Simulation summary

With r²SCAN+rVV10, we obtain for amorphous Si61Ca39 oxynitride with 45% N (remark: a learned potential made the glass; this method failed its lab check; its conductivities tend to be low) an Allen-Feldman thermal conductivity at 600 K of 1.11 W/m·K.
With r2SCAN meta-GGA, we obtain for CaZnF4 (I41/a) an average volume per atom of 12.6 A^3/atom. Experimentally, CaZnF4 (I41/a) has a volume of 13.00 Å³/atom (diffraction).
With vdW-DF3-opt1, we obtain for ScIrSn (F-43m) an average volume per atom of 20.9 A^3/atom.
Calculations on V3IrN (Cmcm) with r2SCAN meta-GGA yield an EFG tensor eigenvalue Vzz for N of 0.50 ×10²¹ V/m², an EFG asymmetry (N) of 0.11, an absolute value of the nuclear quadrupole coupling constant of nitrogen of 0.247 MHz and a highest N NQR frequency of 0.192 MHz.
With RPA@r²SCAN, we obtain for zinc-blende SrO (F-43m) an energy difference ΔE vs. the rock salt (B1) structure of 236.7 meV atom⁻¹.
With r²SCAN+rVV10+SOC, we obtain for Cd3HgS2Te2 (P3m1) (+2% [0001] uniaxial strain, lateral dimensions fixed) an E_strain of 2.986 meV atom⁻¹ and a uniaxial stress (+ tensile, − compressive) of 1.606 GPa.
With r2SCAN meta-GGA, we obtain for Na2NiRh2Se6 (C2/m) an energy offset between the first and second valence bands of 0.00 eV.
Calculations on the point defect B_Ti in rutile TiO2 with r²SCAN with HSE06 band edges (remark: further charges may be stable) yield a (3+/1−) defect level above the top of the valence band of 0.75 eV and a (3+/1−) defect level below the bottom of the conduction band of 2.63 eV.
Calculations on HfPd2NiGe2 (P-4m2) with DFT-LDA (remark: doubtful: it includes the strain energy of another functional's geometry) yield a heat of formation of -0.37 eV/atom.
Calculations on Hf3Pt12Zn (P4/mmm) with r2SCAN meta-GGA yield an average volume per atom of 15.8 A^3/atom.
With r2SCAN meta-GGA, we obtain for LaCuSnS3 (P21/m) (remark: has imaginary modes) a most negative vibrational frequency of the lattice of -16 1/cm, a max. phonon frequency of 305 1/cm and a highest zone-centre LO frequency of 305 1/cm.
With r2SCAN meta-GGA, we obtain for Ti5TaIr2 (P-4m2) an ωp of 2.73 eV, a r.m.s. Fermi speed of 2.27 ×10⁵ m/s, a product of resistivity and mean free path of 16.8 ×10⁻¹⁶ Ω m², a ħω_p,min of 2.36 eV, an ωp,max of 2.89 eV and a resistivity scaling figure of merit ρλ for the best axis of 15.2 ×10⁻¹⁶ Ω m².
With r2SCAN meta-GGA, we obtain for Tl2Cu2PuS4 (C2/m) an average volume per atom of 22.6 A^3/atom.
With r2SCAN meta-GGA, we obtain for TbZnB5O10 (P21/c) a me* (9° from [001]) of 0.62 mₑ, an electron effective mass me* along the b direction of 0.72 mₑ and an electron mass in a direction 9° away from the perpendicular to the b–c plane of 0.82 mₑ.
Calculations on SrHSI (P63mc) with HSE06 hybrid DFT yield a theoretical Eg (direct) of 4.985 eV.
With HSE06 hybrid DFT, we obtain for Sr2Ca2Co3FeO12 (Pm) a theoretical band gap in one spin channel of 1.54 eV.
Calculations on the (1-24) surface of MnSn2O5 (P-1) with r2SCAN meta-GGA yield a surface formation energy of 1.19 J/m^2.
With r2SCAN meta-GGA, we obtain for CuAu-ordered Ga0.5Al0.5As (P-4m2) ((100) plane strained biaxially by -0.75%) a theoretical Eg (direct) of 1.528 eV.
Calculations on juangodoyite Na2Cu(CO3)2 with r²SCAN shifted to the HSE06 gap yield a refractive index n for 589 nm light polarised normal to (001) of 1.55, a refractive index along the a axis at 589 nm of 1.62 and an index of refraction along b at a wavelength of 589 nm of 1.72.
With r²SCAN + spin-orbit coupling, we obtain for free holes in Ba4AgSb3O12 (Im-3m) (remark: The undoped crystal's own electrons and holes change the coefficient by 10 μV/K or more up to 10¹⁹ per cm³ at 600 K and up to 10²⁰ at 900 K, and the second set's often at heavier doping and lower temperature too. Those values, of which some even have their sign reversed, hang on the gap, and on giving electrons and holes the same relaxation time. r2SCAN usually makes a gap too narrow. HSE06 gives these bands a gap of 1.23 eV) a peak thermoelectric power factor per relaxation time at room temperature of 13 ×10¹⁰ W/(m K² s), a peak thermoelectric power factor per relaxation time at 600 K of 31 ×10¹⁰ W/(m K² s) and a peak thermoelectric power factor per relaxation time at 900 K of 37 ×10¹⁰ W/(m K² s).
With DFT-LDA, we obtain for Hf2BSe MAX phase a DOS near EF (about ±0.2 eV) of 0.424 states/eV per atom.
With r²SCAN+rVV10, we obtain for CuGaTeSe (Cc) a VBM-referenced center of mass of the occupied Te 5s partial DOS of -11.84 eV, a Te 5p PDOS per atom integrated over occupied states of 4.4, a VBM-referenced center of mass of the occupied Te 5p partial DOS of -3.35 eV, a Se 4p PDOS per atom integrated over occupied states of 4.6 and a VBM-referenced center of mass of the occupied Se 4p partial DOS of -4.03 eV.
With r²SCAN+U, we obtain for CaLa2CrO6 (P-1) a C11 of 208 GPa, a C12 of 126 GPa, a C13 of 110 GPa, a C22 of 182 GPa, a C23 of 111 GPa and a C33 of 241 GPa.
Calculations on the point defect In_Ti in Sr0.2Ti0.2O0.6 glass with HSE06 hybrid DFT (remark: this method failed its lab check; a learned potential made the glass) yield a CTL standard deviation across sites, (0/-1), relative to E_VBM of 0.23 eV, a CTL standard deviation across sites, (-2/-3), relative to E_VBM of 0.57 eV and a CTL standard deviation across sites, (-1/-3), relative to E_VBM of 0.27 eV.
With r²SCAN+rVV10, we obtain for the (10-11) surface of PrGeO (R-3m) (remark: may be polar) a surface formation energy of 1.15 J/m^2.
With HSE06 hybrid DFT, we obtain for Yb2CdSe4 (Fd-3m) a max abs(m) in Yb atomic spheres of 0.97 Bohr magnetons.
With r2SCAN meta-GGA, we obtain for ZrTi2CuIn2 (I4/mmm) a lowest optical phonon frequency at Γ (imaginary shown as negative) of 57.37 1/cm.
With r²SCAN with HSE06 band edges, we obtain for the point defect O_i in Ca5Ga6O14 (Cmc21) a (2+/1+) defect level above the top of the valence band of 0.57 eV, a (2+/1+) defect level below the bottom of the conduction band of 4.34 eV, a (1+/0) defect level above the top of the valence band of 1.36 eV, a donor ionization energy (1+/0) of 3.55 eV, an acceptor ionization energy (0/1−) of 2.44 eV and a (0/1−) defect level below the bottom of the conduction band of 2.47 eV.
Calculations on Gd2CuTiO6 (P21/m) with r²SCAN+U (remark: without LO-TO splitting) yield a highest Γ-point phonon frequency of 735 1/cm.
Calculations on IrS2 (Pa-3) with r2SCAN meta-GGA yield a ρ_calc of 9.113 g/cc, a mean nearest-neighbor separation of 2.357 Å, a lattice constant a of 5.717 Å and a S-site bond length averaged over the 3 nearest neighbours of 2.357 Å. In the lab, IrS2 (Pnma) shows a density of 8.43 g/cm³ (298 K).
Calculations on MnFe2Pt2Ni5 (P4mm) with vdW-DF2 yield a DOS near EF (about ±0.2 eV) of 1.176 states/eV per atom, a near-EF spin polarization of -44.50 % and a highest spin moment of any atom of 3.372 Bohr magnetons.
With r²SCAN+rVV10, we obtain for Rb3Cu2Cl7 (Ccce) a me* along c of 2.5 mₑ, an electron m* (∥ a) of 2.6 mₑ and an electron effective mass me* along the b direction of 41 mₑ.